Benchmark for rock-salt CaO

### Poisson's ratio
| source | value | notes |
|---|---|---|
| experiment | 0.223 | rock salt, 273 K, Hill average of single-crystal constants, ultrasonic pulse |
| experiment | 0.218 | rock salt, single crystal, 298 K, Hill average from single-crystal constants, ultrasonic pulse |
| experiment | 0.23 | - |
| experiment | 0.21 | polycrystal, 298 K |
| revPBE+D3 | 0.21 | calculated |
| GGA-PBEsol | 0.219 | calculated |
| AM05 | 0.211 | calculated |
| PBE+D3 | 0.214 | calculated |
| PBE0 | 0.215 | calculated |
| DFT-LDA | 0.225 | calculated |
| HSE | 0.215 | calculated |
| LAK | 0.214 | calculated |
| MACE-MPA-0 (machine-learned potential) | 0.213 | calculated |
| rVV10 | 0.216 | calculated |
| GGA-PBE | 0.215 | calculated |
| vdW-DF3-opt2 | 0.214 | calculated |
| r2SCAN0 | 0.216 | calculated |
| r²SCAN | 0.216 | calculated |

### Band gap
| source | value | notes |
|---|---|---|
| experiment | 6.9 eV | direct, from optical data |
| experiment | 7.0 eV | NaCl type, approximate value |
| GW (G0W0@HSE06) | 6.63 eV | calculated |
| PBE0 | 6.05 eV | calculated |
| GW (G0W0@PBEsol) | 5.97 eV | calculated |
| GW (G0W0@r2SCAN) | 6.45 eV | calculated |
| RPBE | 3.77 eV | calculated |
| GW (G0W0@LDA) | 6.12 eV | calculated |
| DFT-LDA | 3.47 eV | calculated |
| PBE+D3 | 3.65 eV | calculated |
| GW (G0W0@PBE) | 5.93 eV | calculated |
| mBJ | 5.27 eV | calculated |
| r²SCAN | 4.20 eV | calculated |
| GGA-PBE | 3.65 eV | calculated |
| HSE | 5.31 eV | calculated |
| GGA-PBEsol | 3.54 eV | calculated |

### Transverse speed of sound
| source | value | notes |
|---|---|---|
| experiment | 4.812 km/s | lime, polycrystal, 298 K, 98% dense, ultrasonic interferometry |
| experiment | 4.932 km/s | rock salt, 298 K, Hill average of single-crystal constants, ultrasonic pulse |
| experiment | 4.928 km/s | rock salt, single crystal, 298 K, Hill average from single-crystal constants, ultrasonic pulse |
| experiment | 4.92 km/s | rock salt, 298 K, Hill average of single-crystal constants, ultrasonic pulse |
| vdW-DF3-opt2 | 4.88 km/s | calculated |
| revPBE | 4.65 km/s | calculated |
| GGA-PBEsol | 4.839 km/s | calculated |
| DFT-LDA | 4.941 km/s | calculated |
| RPBE | 4.62 km/s | calculated |
| r2SCAN, from the elastic constants | 4.93 km/s | calculated |
| rigid-ion Morse (force field) | 4.389 km/s | calculated |
| SCAN | 4.94 km/s | calculated |
| PET-MAD-S 1.6 (machine-learned potential) | 4.808 km/s | calculated |
| r²SCAN | 4.952 km/s | calculated |
| optB88-vdW | 4.87 km/s | calculated |
| GGA-PBE | 4.746 km/s | calculated |
| PET-OMAD-S (machine-learned potential) | 4.705 km/s | calculated |
| HSE | 4.887 km/s | calculated |

### Formation energy
| source | value | notes |
|---|---|---|
| experiment | -151.9 kcal/mol, or -3.294 eV/atom | formation enthalpy, cubic |
| experiment | -635.1 kJ/mol, or -3.291 eV/atom | formation enthalpy, cubic, 298 K |
| revPBE | -2.781 eV/atom | calculated |
| PET-OMat (a learned potential that was trained on PBE), at its own relaxed structure and not DFT's | -2.954 eV/atom | calculated |
| r²SCAN | -3.219 eV/atom | calculated |
| optB86b-vdW | -3.205 eV/atom | calculated |
| DFT-LDA | -3.341 eV/atom | calculated |
| HSE | -2.999 eV/atom | calculated |
| rVV10 | -3.221 eV/atom | calculated |
| r2SCAN+U+rVV10 | -3.307 eV/atom | calculated |
| PBE0 | -3.025 eV/atom | calculated |
| r2SCAN0 | -3.211 eV/atom | calculated |
| GGA-PBEsol | -3.066 eV/atom | calculated |
| GGA-PBE | -2.967 eV/atom | calculated |
| PBE+D3 | -3.099 eV/atom | calculated |
| rev-vdW-DF2 | -3.19 eV/atom | calculated |

### TO phonon
| source | value | notes |
|---|---|---|
| experiment | 295 cm⁻¹ | - |
| HSEsol | 291 cm⁻¹ | calculated |
| PET-MAD, harmonic, on a structure that the potential relaxed and DFT didn't | 281 cm⁻¹ | calculated |
| optB88-vdW | 279 cm⁻¹ | calculated |
| GGA-PBE | 255 cm⁻¹ | calculated |
| B3LYP | 268 cm⁻¹ | calculated |
| PBE0 | 279 cm⁻¹ | calculated |
| PET-OMat, harmonic, on a structure that the potential relaxed and DFT didn't | 256 cm⁻¹ | calculated |
| r²SCAN | 284 cm⁻¹ | calculated |
| DFT-LDA | 291 cm⁻¹ | calculated |
| r2SCAN+D4 | 288 cm⁻¹ | calculated |
| HSE | 277 cm⁻¹ | calculated |
| vdW-DF2 | 263 cm⁻¹ | calculated |
| GGA-PBEsol | 273 cm⁻¹ | calculated |
| revPBE | 240 cm⁻¹ | calculated |

### Entropy at 300 K
| source | value | notes |
|---|---|---|
| experiment | 9.5 cal/(mol K) | standard entropy, 298 K, heat capacity measurements |
| experiment | 40 J/(mol K) | standard entropy, 298.15 K |
| GGA-PBE | 41.88 J/(K mol CaO) | calculated |
| r²SCAN | 39.08 J/(K mol CaO) | calculated |
| DFT-LDA | 38.36 J/(K mol CaO) | calculated |
| PET-OMAD-S (machine-learned potential) | 41.26 J/(K mol CaO) | calculated |
| GGA-PBEsol | 40.18 J/(K mol CaO) | calculated |

### Static dielectric constant
| source | value | notes |
|---|---|---|
| experiment | 11.8 | 283 K, dielectric measurement at 2 MHz |
| revPBE | 18 | calculated |
| r²SCAN | 14.01 | calculated |
| BLYP | 17.2 | calculated |
| r2SCAN0 | 12.5 | calculated |
| GGA-PBEsol | 15.59 | calculated |
| r2SCANh | 13.4 | calculated |
| N12 | 16.27 | calculated |
| PBE0 | 13.9 | calculated |
| r2SCAN+D3(BJ) | 13.52 | calculated |
| PBE+D3 | 15.3 | calculated |
| GGA-PBE | 16.3 | calculated |
| DFT-LDA | 14.87 | calculated |
| revPBE+D3 | 15.1 | calculated |
| HSE | 14.1 | calculated |

### LO phonon
| source | value | notes |
|---|---|---|
| experiment | 577 cm⁻¹ | - |
| experiment | 587 cm⁻¹ | NaCl type, infrared reflection analysis |
| GGA-PBEsol | 551 cm⁻¹ | calculated |
| revPBE | 526 cm⁻¹ | calculated |
| r2SCANh | 576 cm⁻¹ | calculated |
| DFT-LDA | 569 cm⁻¹ | calculated |
| PBE0 | 571 cm⁻¹ | calculated |
| r2SCAN+D3 | 574 cm⁻¹ | calculated |
| r²SCAN | 563 cm⁻¹ | calculated |
| GGA-PBE | 537 cm⁻¹ | calculated |
| HSE | 569 cm⁻¹ | calculated |
| r2SCAN+rVV10 | 573 cm⁻¹ | calculated |
| RPBE | 522 cm⁻¹ | calculated |
| BLYP | 532 cm⁻¹ | calculated |
| PBE+D3 | 554 cm⁻¹ | calculated |
| HSE06+D3 | 592 cm⁻¹ | calculated |

### Shear modulus
| source | value | notes |
|---|---|---|
| experiment | 81 GPa | - |
| experiment | 80.59 GPa | lime, 298 K |
| experiment | 81.2 GPa | lime, 298 K |
| experiment | 74 GPa | rock salt, 273 K, Hill average of single-crystal constants, ultrasonic pulse |
| revTPSS | 78.7 GPa | calculated |
| DFT-LDA | 87.05 GPa | calculated |
| GGA-PBEsol | 80.17 GPa | calculated |
| r2SCAN+rVV10 | 84 GPa | calculated |
| HSE | 80.4 GPa | calculated |
| SCAN | 83 GPa | calculated |
| GGA-PBE | 74.35 GPa | calculated |
| r2SCAN+U | 82 GPa | calculated |
| r2SCAN+D3(BJ) | 84.87 GPa | calculated |
| PBE0 | 80.8 GPa | calculated |
| PET-OMat-S (machine-learned potential) | 72.17 GPa | calculated |
| LAK | 81.6 GPa | calculated |
| revPBE+D3(BJ) | 79.51 GPa | calculated |
| r²SCAN | 82 GPa | calculated |

### Lattice constant a
| source | value | notes |
|---|---|---|
| experiment | 4.811 Å | cubic |
| experiment | 4.8 Å | sodium chloride structure, 298 K |
| experiment | 4.81 Å | cubic, powder, 298 K, X-ray diffraction |
| PBE0 | 4.798 Å | calculated |
| BLYP | 4.87 Å | calculated |
| GGA-PBE | 4.831 Å | calculated |
| r2SCAN0 | 4.779 Å | calculated |
| DFT-LDA | 4.71 Å | calculated |
| rev-vdW-DF2 | 4.792 Å | calculated |
| RPBE | 4.889 Å | calculated |
| HSE06+D3 | 4.738 Å | calculated |
| vdW-DF2 | 4.877 Å | calculated |
| r²SCAN | 4.809 Å | calculated |
| vdW-DF-cx | 4.774 Å | calculated |
| GGA-PBEsol | 4.776 Å | calculated |
| PBE+D3 | 4.783 Å | calculated |
| HSE | 4.798 Å | calculated |